crystal; symmetry; system; lab value; method; result
Sc2TiO; P63/mmc; +2% equibiaxial strain in (0001); -; PBEsol+DMFT; "largest lasting moment of a d shell in the paramagnet 0.225 μB; largest instantaneous moment of a d shell 1.690 μB; mass enhancement of the quasiparticles 1.122"
Sr2Zn5Al; Cmcm; -; -; r²SCAN; "unscreened plasma energy of free electrons 3.64 eV; least unscreened plasma energy over polarisations 2.85 eV; lowest plasmon 11.35 eV; plasmonic quality −ε1/ε2 at 633 nm 0.65; sunlight absorbed by an opaque piece 31 %; daylight through a 10 nm film 31 %"
calcium scandium germanate (Ca3Sc2Ge3O12); Ia-3d; -; -; G0W0 with spin-orbit coupling; calculated band gap 6.46 eV
YSc2Pt; Cmcm; -; -; r²SCAN; "shear modulus 25.2 GPa; Young's modulus 67.8 GPa; Poisson ratio 0.34; density 6.50 g/cm³; hydrostatic bulk modulus 71.4 GPa; universal anisotropy index 0.28"
MoPt2Si3; Pmc21; neutral Pt vacancy; -; r²SCAN; change of the net moment by a vacancy 0.00 μB
ThHfN2Se; P21/m; -; -; r²SCAN; volume 20.4 Å³/atom
LaRhIrAs2; P4/nmm; -; -; r²SCAN; bulk modulus 152 GPa
pinchite (Hg5O4Cl2); -; -; volume = 18.88 Å³/atom (diffraction); r²SCAN; volume 19.2 Å³/atom